{"compound": "Re₂TiV₉", "space_group": "Cmmm, #65", "method": "r2SCAN meta-GGA", "volume [Å³/atom]": 14}
{"compound": "IrMoTa₂", "space_group": "Fm3̄m, #225", "method": "r2SCAN meta-GGA", "volume [Å³/atom]": 16}
{"compound": "PaSc₂Na₃Se₆", "space_group": "C2/m, #12", "method": "r2SCAN meta-GGA", "volume [Å³/atom]": 24}
{"compound": "Pb₃BeS₄", "space_group": "C2/m, #12", "method": "r2SCAN meta-GGA", "volume [Å³/atom]": 26}
{"compound": "Pb3SnCd2Te6", "space_group": "P-3m1", "system": "P-3m1 order with 0% unlike pairs", "method": "HSE06 hybrid DFT", "volume [Å³/atom]": 32}
{"compound": "AlTaK₂O₆", "space_group": "Fm3̄m, #225", "system": "uniaxial [001] strain of -3%", "method": "SOGGA", "volume [Å³/atom]": 12}
{"compound": "BeYKF₆", "space_group": "P2₁/m, #11", "method": "r2SCAN meta-GGA", "volume [Å³/atom]": 13}
{"compound": "ZnPtV₄", "space_group": "P4/mmm, #123", "method": "r2SCAN meta-GGA", "volume [Å³/atom]": 14}
{"compound": "Tl2AtBr", "space_group": "R-3m", "method": "r2SCAN+rVV10", "volume [Å³/atom]": 40}
{"compound": "SnV₄Zr₄Ge₃", "space_group": "I4mm, #107", "method": "optPBE-vdW", "volume [Å³/atom]": 18}
{"compound": "AlTa₂C MAX phase", "space_group": "P6₃/mmc, #194", "system": "(101̄0) biaxial strain, ε = -1.2%", "method": "SCAN+rVV10", "volume [Å³/atom]": 14}
{"compound": "Ca2N2Br", "space_group": "C2/c", "method": "r2SCAN meta-GGA", "volume [Å³/atom]": 18}
{"compound": "FeAt₂", "space_group": "Ibam, #72", "method": "r2SCAN+rVV10", "volume [Å³/atom]": 38}
{"compound": "SnPtHf₆", "space_group": "P3, #143", "method": "GGA-PBEsol", "volume [Å³/atom]": 20}
{"compound": "Sb₄Te₂S", "space_group": "R3̄m, #166", "method": "r2SCAN+D3(BJ)-ATM", "volume [Å³/atom]": 31}
{"compound": "SrGe8", "space_group": "P-3m1", "method": "HSE06 hybrid DFT", "volume [Å³/atom]": 24}
{"compound": "Co₂FeHf₃", "space_group": "P3̄m1, #164", "method": "MACE-MPA-0 (machine-learned potential)", "volume [Å³/atom]": 16}
{"compound": "α′-digallium trisulfide", "space_group": "Cc, #9", "method": "GGA-PBEsol", "volume [Å³/atom]": 21, "measured": "volume = 21.34 Å³/atom (294 K, diffraction)"}
{"compound": "lithium aluminium oxide", "space_group": "Pna2₁, #33", "method": "optPBE-vdW", "volume [Å³/atom]": 10, "measured": "LiAlO2 (P41212): volume = 10.43 Å³/atom (345 K, diffraction)"}
{"compound": "Al₅Ag₃La₂", "space_group": "Ibam, #72", "method": "r2SCAN meta-GGA", "volume [Å³/atom]": 21}
{"compound": "ZrGeSb", "space_group": "P4/nmm, #129", "system": "uniaxial [001] strain of +1%", "method": "HISS", "volume [Å³/atom]": 21}
{"compound": "AgPtMg₂Ba", "space_group": "I4mm, #107", "method": "r2SCAN meta-GGA", "volume [Å³/atom]": 25}
{"compound": "CuPtMo₂", "space_group": "Pmm2, #25", "method": "HSE06 hybrid DFT", "volume [Å³/atom]": 14}
{"compound": "In₃FeSc₄", "space_group": "P4/mmm, #123", "method": "r2SCAN meta-GGA", "volume [Å³/atom]": 21}
{"compound": "Ru₄Mg₁₇La₂", "space_group": "I4̄2m, #121", "method": "r2SCAN meta-GGA", "volume [Å³/atom]": 21}
{"compound": "Zr5Ge2.25Ga0.75", "space_group": "P63/mcm", "system": "random alloy", "method": "r2SCAN meta-GGA", "volume [Å³/atom]": 20}
{"compound": "Sc4HfN5", "space_group": "Immm", "method": "r2SCAN meta-GGA", "volume [Å³/atom]": 11}
{"compound": "ScAuAl", "space_group": "P-62c", "method": "r2SCAN meta-GGA", "volume [Å³/atom]": 18}
{"compound": "PuCa₄Se₅", "space_group": "I4/mmm, #139", "method": "r2SCAN+rVV10", "volume [Å³/atom]": 26}
{"compound": "zinc-blende ZnPo", "method": "r2SCAN+SOC", "volume [Å³/atom]": 32, "measured": "volume = 31.39 Å³/atom (diffraction)"}
{"compound": "η-Sn₄Au", "space_group": "Ccce, #68", "system": "uniaxial [010] strain of +3%", "method": "PET-MAD-S 1.6 (machine-learned potential)", "volume [Å³/atom]": 26, "measured": "unstrained Sn4Au (Aea2): volume = 24.84 Å³/atom (diffraction)"}
{"compound": "ordered Sn₀.₅Ge₂.₅N₄", "space_group": "F4̄3m, #216", "system": "(001) biaxial strain, ε = +0.8%", "method": "r2SCAN meta-GGA", "volume [Å³/atom]": 11}